DFT results

Crystal & Symmetry & Case & Functional & Result & measured \\
\hline
Ir$_{3}$Si$_{2}$ & P$\bar{6}$m2, No. 187 & double counting: fixed, bands: r2scan, kelvin: 600 & r²SCAN+DMFT at 600 K with a fixed double counting, paramagnetic & band gap of the paramagnetic state from DMFT 0.0 eV; DMFT mass enhancement 1.11; Sommerfeld coefficient γ per formula unit from DMFT 8.8 mJ/(mol K²); long-lived local magnetic moment (DMFT) 0.08 Bohr magnetons; DMFT instantaneous local magnetic moment 1.278 Bohr magnetons & - \\
TiC$_{6}$ & P6/mmm, No. 191 & double counting: fixed, bands: r2scan, kelvin: 600 & r²SCAN+DMFT at 600 K with a fixed double counting, paramagnetic & band gap of the paramagnetic state from DMFT 0.0 eV; largest unscreened (instantaneous) local moment along one axis within DMFT 1.73 Bohr magnetons & - \\
CoPd4Ga3 & Pbam & double counting: fixed, bands: pbesol, kelvin: 600 & PBEsol+DMFT at 600 K with a fixed double counting, paramagnetic & band gap of the paramagnetic state from DMFT 0.0 eV; DMFT mass enhancement 1.66; Sommerfeld coefficient γ per formula unit from DMFT 13.1 mJ/(mol K²); maximum single-axis long-lived local moment of the paramagnetic phase from DMFT 0.59 Bohr magnetons; largest unscreened (instantaneous) local moment along one axis within DMFT 1.52 Bohr magnetons & - \\
V$_{4}$C$_{3}$ & Cmmm, No. 65 & - & PBEsol+DMFT at 600 K with a fixed double counting, paramagnetic & band gap of the paramagnetic state from DMFT 0.0 eV; DMFT mass enhancement 1.22; Sommerfeld coefficient γ per formula unit from DMFT 13.6 mJ/(mol K²); largest unscreened (instantaneous) local moment along one axis within DMFT 1.79 Bohr magnetons; maximum single-axis long-lived local moment of the paramagnetic phase from DMFT 0.15 Bohr magnetons & - \\
inverse perovskite Ti$_{3}$InN & - & - & PBEsol+DMFT at 600 K with a fixed double counting, paramagnetic & band gap of the paramagnetic state from DMFT 0.0 eV; DMFT mass enhancement 1.33; Sommerfeld coefficient γ per formula unit from DMFT 14.8 mJ/(mol K²); largest unscreened (instantaneous) local moment along one axis within DMFT 1.62 Bohr magnetons; maximum single-axis long-lived local moment of the paramagnetic phase from DMFT 0.27 Bohr magnetons & - \\
CoPd5Ge3 & Amm2 & double counting: fixed, bands: pbesol, kelvin: 600 & PBEsol+DMFT at 600 K with a fixed double counting, paramagnetic & band gap of the paramagnetic state from DMFT 0.0 eV; DMFT mass enhancement 1.55; Sommerfeld coefficient γ per formula unit from DMFT 18.3 mJ/(mol K²); maximum single-axis long-lived local moment of the paramagnetic phase from DMFT 0.58 Bohr magnetons; largest unscreened (instantaneous) local moment along one axis within DMFT 1.48 Bohr magnetons & - \\
YCoGe & P4/nmm, No. 129 & double counting: fixed, kelvin: 600 & r²SCAN+DMFT at 600 K with a fixed double counting, paramagnetic & band gap of the paramagnetic state from DMFT 0.0 eV & YCoGe (Pnma): band gap 0 eV (a metal, no gap) \\
V2IrC & P63/mmc & - & r²SCAN+DMFT at 600 K with a fixed double counting, paramagnetic & band gap of the paramagnetic state from DMFT 0.0 eV; DMFT mass enhancement 1.15; Sommerfeld coefficient γ per formula unit from DMFT 6.7 mJ/(mol K²); largest unscreened (instantaneous) local moment along one axis within DMFT 1.73 Bohr magnetons; maximum single-axis long-lived local moment of the paramagnetic phase from DMFT 0.10 Bohr magnetons & - \\
TaNiB & P$\bar{6}$2m, No. 189 & - & PBEsol+DMFT at 600 K with a fixed double counting, paramagnetic & band gap of the paramagnetic state from DMFT 0.0 eV; DMFT mass enhancement 1.13; Sommerfeld coefficient γ per formula unit from DMFT 1.8 mJ/(mol K²); largest unscreened (instantaneous) local moment along one axis within DMFT 1.08 Bohr magnetons; maximum single-axis long-lived local moment of the paramagnetic phase from DMFT 0.05 Bohr magnetons & - \\
antiperovskite Co$_{3}$CuN & - & j: 0.4, double counting: fixed, bands: pbesol, kelvin: 600 & PBEsol+DMFT at 600 K with J = 0.4 eV and a fixed double counting, paramagnetic & band gap of the paramagnetic state from DMFT 0.0 eV; DMFT mass enhancement 1.94; Sommerfeld coefficient γ per formula unit from DMFT 73.8 mJ/(mol K²); maximum single-axis long-lived local moment of the paramagnetic phase from DMFT 0.52 Bohr magnetons; largest unscreened (instantaneous) local moment along one axis within DMFT 1.44 Bohr magnetons & - \\
Nb3V2N6 & P63/mcm & double counting: following, bands: pbesol, kelvin: 600 & PBEsol+DMFT at 600 K, paramagnetic & band gap of the paramagnetic state from DMFT 0.0 eV; DMFT mass enhancement 1.40; Sommerfeld coefficient γ per formula unit from DMFT 20.6 mJ/(mol K²); maximum single-axis long-lived local moment of the paramagnetic phase from DMFT 0.40 Bohr magnetons; largest unscreened (instantaneous) local moment along one axis within DMFT 1.72 Bohr magnetons & - \\
Cr$_{3}$AlC$_{2}$ & P6$_{3}$/mmc, No. 194 & - & PBEsol+DMFT at 600 K with a fixed double counting, paramagnetic & band gap of the paramagnetic state from DMFT 0.0 eV; DMFT mass enhancement 1.80; Sommerfeld coefficient γ per formula unit from DMFT 33.2 mJ/(mol K²); DMFT instantaneous local magnetic moment 2.088 Bohr magnetons; long-lived local magnetic moment (DMFT) 0.78 Bohr magnetons & - \\
V$_{2}$Fe$_{3}$RuBeSi & Pmm2, No. 25 & double counting: fixed, bands: pbesol, kelvin: 600 & PBEsol+DMFT at 600 K with a fixed double counting, paramagnetic & band gap of the paramagnetic state from DMFT 0.0 eV; maximum single-axis long-lived local moment of the paramagnetic phase from DMFT 0.07 Bohr magnetons; largest unscreened (instantaneous) local moment along one axis within DMFT 1.74 Bohr magnetons & - \\
ScCoGa$_{4}$ & Cmcm, No. 63 & double counting: fixed, bands: r2scan, kelvin: 600 & r²SCAN+DMFT at 600 K with a fixed double counting, paramagnetic & band gap of the paramagnetic state from DMFT 0.0 eV; DMFT mass enhancement 1.14 & - \\
Fe$_{7}$Ni$_{2}$ & P$\bar{3}$m1, No. 164 & - & r²SCAN+DMFT at 600 K with a fixed double counting, paramagnetic & band gap of the paramagnetic state from DMFT 0.0 eV; largest unscreened (instantaneous) local moment along one axis within DMFT 2.47 Bohr magnetons; maximum single-axis long-lived local moment of the paramagnetic phase from DMFT 2.02 Bohr magnetons & - \\
YCoGe$_{2}$ & Cmcm, No. 63 & - & PBEsol+DMFT at 600 K with a fixed double counting, paramagnetic & band gap of the paramagnetic state from DMFT 0.0 eV; DMFT mass enhancement 1.18; Sommerfeld coefficient γ per formula unit from DMFT 5.0 mJ/(mol K²); largest unscreened (instantaneous) local moment along one axis within DMFT 1.35 Bohr magnetons; maximum single-axis long-lived local moment of the paramagnetic phase from DMFT 0.10 Bohr magnetons & - \\
ZrNi4As2 & P42/mnm & double counting: fixed, bands: r2scan, kelvin: 600 & r²SCAN+DMFT at 600 K with a fixed double counting, paramagnetic & band gap of the paramagnetic state from DMFT 0.0 eV; DMFT mass enhancement 1.35; Sommerfeld coefficient γ per formula unit from DMFT 20.3 mJ/(mol K²); maximum single-axis long-lived local moment of the paramagnetic phase from DMFT 0.09 Bohr magnetons; largest unscreened (instantaneous) local moment along one axis within DMFT 0.97 Bohr magnetons & - \\
Nb3Mn2FeSi3 & Amm2 & double counting: fixed, bands: r2scan, kelvin: 600 & r²SCAN+DMFT at 600 K with a fixed double counting, paramagnetic & band gap of the paramagnetic state from DMFT 0.0 eV; maximum single-axis long-lived local moment of the paramagnetic phase from DMFT 1.09 Bohr magnetons; largest unscreened (instantaneous) local moment along one axis within DMFT 2.18 Bohr magnetons & - \\
V$_{2}$GeN & P6$_{3}$/mmc, No. 194 & - & r²SCAN+DMFT at 600 K with a fixed double counting, paramagnetic & band gap of the paramagnetic state from DMFT 0.0 eV; DMFT mass enhancement 1.30; Sommerfeld coefficient γ per formula unit from DMFT 12.0 mJ/(mol K²); largest unscreened (instantaneous) local moment along one axis within DMFT 1.82 Bohr magnetons; maximum single-axis long-lived local moment of the paramagnetic phase from DMFT 0.26 Bohr magnetons & band gap 0 eV (metallic, no gap) \\
V$_{5}$Te$_{8}$ & C2/m, No. 12 & - & r²SCAN+DMFT at 600 K with a fixed double counting, paramagnetic & band gap of the paramagnetic state from DMFT 0.0 eV; largest unscreened (instantaneous) local moment along one axis within DMFT 2.68 Bohr magnetons; maximum single-axis long-lived local moment of the paramagnetic phase from DMFT 2.31 Bohr magnetons & - \\
Co2CrAl & Fm-3m & - & r²SCAN+DMFT at 600 K with a fixed double counting, paramagnetic & band gap of the paramagnetic state from DMFT 0.0 eV; largest unscreened (instantaneous) local moment along one axis within DMFT 2.68 Bohr magnetons; maximum single-axis long-lived local moment of the paramagnetic phase from DMFT 1.98 Bohr magnetons & band gap 0 eV (L2_1, metallic, no gap) \\
V$_{3}$GeC$_{2}$ & P6$_{3}$/mmc, No. 194 & double counting: fixed, bands: r2scan, kelvin: 600 & r²SCAN+DMFT at 600 K with a fixed double counting, paramagnetic & band gap of the paramagnetic state from DMFT 0.0 eV; DMFT mass enhancement 1.23 & - \\
Zr2Fe3Si & P63/mmc & - & r²SCAN+DMFT at 600 K with a fixed double counting, paramagnetic & band gap of the paramagnetic state from DMFT 0.0 eV & - \\
ZrTi$_{2}$C$_{3}$ & P$\bar{3}$m1, No. 164 & - & PBEsol+DMFT at 600 K with a fixed double counting, paramagnetic & band gap of the paramagnetic state from DMFT 0.0 eV; DMFT mass enhancement 1.03; Sommerfeld coefficient γ per formula unit from DMFT 2.2 mJ/(mol K²); DMFT instantaneous local magnetic moment 1.48 Bohr magnetons; long-lived local magnetic moment (DMFT) 0.03 Bohr magnetons & - \\
Mn$_{4}$VO$_{10}$ & P4$_{2}$/mnm, No. 136 & double counting: following, kelvin: 600 & PBEsol+DMFT at 600 K, paramagnetic & band gap of the paramagnetic state from DMFT 0.7 eV; maximum single-axis long-lived local moment of the paramagnetic phase from DMFT 2.90 Bohr magnetons; largest unscreened (instantaneous) local moment along one axis within DMFT 3.13 Bohr magnetons & - \\
Nb$_{2}$N$_{3}$ & Pnma, No. 62 & - & r²SCAN+DMFT at 600 K with a fixed double counting, paramagnetic & band gap of the paramagnetic state from DMFT 0.0 eV; DMFT mass enhancement 1.06; largest unscreened (instantaneous) local moment along one axis within DMFT 1.51 Bohr magnetons; maximum single-axis long-lived local moment of the paramagnetic phase from DMFT 0.04 Bohr magnetons & - \\
Mn$_{2}$Nb$_{5}$O$_{4}$ & I4/mmm, No. 139 & double counting: following, bands: pbesol, kelvin: 600 & PBEsol+DMFT at 600 K, paramagnetic & band gap of the paramagnetic state from DMFT 0.0 eV; DMFT mass enhancement 1.28; Sommerfeld coefficient γ per formula unit from DMFT 12.5 mJ/(mol K²); long-lived local magnetic moment (DMFT) 0.31 Bohr magnetons; DMFT instantaneous local magnetic moment 1.85 Bohr magnetons & - \\
MoMn & Cmme, No. 67 & double counting: fixed, bands: r2scan, kelvin: 600 & r²SCAN+DMFT at 600 K with a fixed double counting, paramagnetic & band gap of the paramagnetic state from DMFT 0.0 eV; maximum single-axis long-lived local moment of the paramagnetic phase from DMFT 2.58 Bohr magnetons; largest unscreened (instantaneous) local moment along one axis within DMFT 3.09 Bohr magnetons & - \\
Cu$_{4}$MgRh$_{3}$O$_{8}$ & R$\bar{3}$m, No. 166 & double counting: following, bands: pbesol, kelvin: 600 & PBEsol+DMFT at 600 K, paramagnetic & band gap of the paramagnetic state from DMFT 0.0 eV; DMFT mass enhancement 1.01; Sommerfeld coefficient γ per formula unit from DMFT 32.0 mJ/(mol K²); maximum single-axis long-lived local moment of the paramagnetic phase from DMFT 0.00 Bohr magnetons; largest unscreened (instantaneous) local moment along one axis within DMFT 1.03 Bohr magnetons & - \\
K$_{3}$Fe$_{2}$Co$_{4}$As$_{6}$ & C2/m, No. 12 & j: 1.05, double counting: fixed, kelvin: 600 & r²SCAN+DMFT at 600 K with J = 1.05 eV and a fixed double counting, paramagnetic & band gap of the paramagnetic state from DMFT 0.0 eV; maximum single-axis long-lived local moment of the paramagnetic phase from DMFT 1.17 Bohr magnetons; largest unscreened (instantaneous) local moment along one axis within DMFT 2.24 Bohr magnetons & - \\
Heusler Co$_{2}$TiAl & Fm$\bar{3}$m, No. 225 & - & r²SCAN+DMFT at 600 K with a fixed double counting, paramagnetic & band gap of the paramagnetic state from DMFT 0.0 eV; largest unscreened (instantaneous) local moment along one axis within DMFT 1.56 Bohr magnetons; maximum single-axis long-lived local moment of the paramagnetic phase from DMFT 0.32 Bohr magnetons & - \\
VC7S2 & P3 & u: 5.8, j: 0.0, double counting: fixed, bands: r2scan, kelvin: 600 & r²SCAN+DMFT at 600 K with U = 5.8 eV, J = 0 eV and a fixed double counting, paramagnetic & band gap of the paramagnetic state from DMFT 0.0 eV; DMFT mass enhancement 1.27; Sommerfeld coefficient γ per formula unit from DMFT 11.7 mJ/(mol K²); maximum single-axis long-lived local moment of the paramagnetic phase from DMFT 0.24 Bohr magnetons; largest unscreened (instantaneous) local moment along one axis within DMFT 1.58 Bohr magnetons & - \\